Calculated properties

Compound, Symmetry, Case, measured, Theory, Result
tetragonal Fe2CoSi, "I-4m2, no. 119", -, "Fe2CoSi (F-43m): saturation moment per atom = 1.3 μB (polycrystal, 1.8 K, SQUID magnetometry)", optB88-vdW, magnetic moment per atom 1.23 μB per atom
monoclinic KLiTlCl3, "P2_1/m, no. 11", -, -, r2SCAN+rVV10 shifted to the HSE06 gap, direct absorption edge (α = 1 μm⁻¹) 5.07 eV; calculated absorption onset energy minus bandgap 0.30 eV; direct absorption edge (α = 10 μm⁻¹) 5.16 eV; 589 nm absorption coefficient due to k-conserving transitions 0.00 per μm; limiting efficiency of a 0.5-micrometre-thick solar cell based on the direct absorption spectrum 0.0 %
tetragonal CsInO2, "I-42d, no. 122", -, -, r2SCAN, "effective mass of holes in the a–b plane 5.9 m₀; m*h,∥c 2.5 m₀"
CsKCo2Cl8, P-1, -, -, r2SCAN+U+rVV10 shifted to the HSE06 gap, RI (long-wavelength limit) 1.79; high-frequency relative permittivity 3.20; real part of the complex refractive index at 589 nm 1.91; static electronic birefringence 0.010; birefringence at 589 nm 0.036; direct absorption edge (α = 1 μm⁻¹) 2.59 eV
cubic SiTe2 (silicon ditelluride), "Pa-3, no. 205", "+1.6% [111] uniaxial strain, lateral dimensions fixed", -, PBEsol, electronic DOS in a window of about ±0.4 eV centered on the Fermi energy 0.574 states/eV per atom
rhombohedral ScIn(BO3)2, "R-3, no. 148", -, -, r2SCAN, C15 2.3 GPa
rhombohedral Sr2RhSi, "R3m, no. 160", -, -, r2SCAN+rVV10, bulk elastic modulus 32 GPa
cubic ZnAl2Se4 (zinc aluminum selenide), "Fd-3m, no. 227", -, "density = 4.84 g/cm³ (spinel, metastable high-pressure phase, X-ray density); ZnAl2Se4 (defect chalcopyrite, I-4): bulk modulus = 43.7 GPa (second-order Birch-Murnaghan fit, high-pressure X-ray diffraction)", r2SCAN, shear modulus μ 39.2 GPa; Young's modulus (Y) 100 GPa; Poisson ratio 0.28; crystal density 4.87 g cm⁻³; B 75.8 GPa; AU 1.2
tetragonal Ti2Ga3, "P4/m, no. 83", -, volume = 15.84 Å³/atom (diffraction), r2SCAN, average volume per atom 15.5 Å³/atom
PaIBr3, C2/m, -, -, r2SCAN+rVV10, Pa-site μ_spin magnitude (incl. SOC) 0.88 μB
Ba2Au15Sn2, R-3m, -, -, r2SCAN, nearest-neighbour Sn–Sn distance 2.79 Å; nearest-neighbour Au–Au distance 2.83 Å; first-neighbor distance r(Ba–Au) 3.39 Å
monoclinic HgCN2 (mercury(II) cyanamide), "P2_1/c, no. 14", biaxially strained by -3% in the (010) plane, unstrained HgCN2 (P21/c): volume = 15.25 Å³/atom (diffraction), rVV10, average volume per atom 15.2 Å³/atom
monoclinic CsLaGeSe4, "P2_1, no. 4", -, -, r2SCAN+rVV10, formation energy per atom -1.43 eV/atom
trigonal Cs2CaMnI6, "P-3m1, no. 164", -, -, r2SCAN+U+rVV10, zz component of the I electric-field-gradient tensor in its principal axis system 14.9 ×10²¹ V/m²; (Vxx − Vyy)/Vzz at the I site 0.71; magnitude of CQ(I) 247 MHz; position of the highest-frequency peak in the iodine NQR spectrum 68.5 MHz
tetragonal ordered ScIn0.75Al0.25, "P4/mmm, no. 123", -, -, r2SCAN, log-log slope of magnetic moment versus volume 0.76; B 74.2 GPa
orthorhombic ordered Sn0.5Ge0.5S, "Pmn2_1, no. 31", -, -, r2SCAN+rVV10 and r2SCAN, maximum longitudinal piezoelectric coefficient e33* 0.75 C/m²; maximum longitudinal piezoelectric strain constant 21.4 pC/N; largest shear piezoelectric strain coefficient 22.9 pC/N; unsigned hydrostatic piezo coefficient dh 10.6 pC/N; piezoelectric voltage constant g33 maximized over crystal orientation 108 mV m/N; largest squared electromechanical coupling coefficient for thickness vibration 4.6 %
Mg2Mn(PO4)2, P21/c, -, -, r2SCAN+U, ω_max 1183 cm⁻¹; highest LO phonon frequency at Γ 1180 cm⁻¹; ⟨ωph⟩ 484 cm⁻¹; first-moment Debye temperature 928 K; largest phonon band gap 309 cm⁻¹; zero-point energy (ZPE) 90.0 meV/atom
ZnSnAs2(110) on BaSnO3(110), -, -, -, r2SCAN+rVV10, work of separation per unit area 1.29 J/m2; shortest interatomic distance across the interface 2.00 Å; interfacial dipole shift 0.722 eV
monoclinic CrTe5, "P2/m, no. 10", -, -, r2SCAN+rVV10, maximum local spin magnetic moment μ_spin within a sphere 3.07 μB
tetragonal YBiCu2O2S2, "P4mm, no. 99", -, -, r2SCAN, position of the strongest infrared absorption band 332 cm⁻¹; IIR of the strongest band 2645 km/mol; total integrated IR intensity 6404 km/mol; maximum polar-mode LO frequency ωLO 556 cm⁻¹
monolayer GeI2 stacked on monolayer MoS2, -, -, -, r2SCAN+rVV10, interlayer binding energy 13.32 meV/Å^2; interlayer spacing 3.584 Å; dipole-induced potential step at the interface -0.093 eV
orthorhombic Ti6WZn5, "Cmmm, no. 65", -, -, r2SCAN, zz component of the W electric-field-gradient tensor in its principal axis system 3.80 ×10²¹ V/m²; (Vxx − Vyy)/Vzz at the W site 0.39
orthorhombic RbMnOSe, "Pmmn, no. 59", -, -, r2SCAN, formation energy per atom -1.42 eV/atom
Pt2In3, P-3m1, -, -, r2SCAN, worst-axis resistivity scaling figure of merit ρ0 × λ 29.1 ×10⁻¹⁶ Ω m²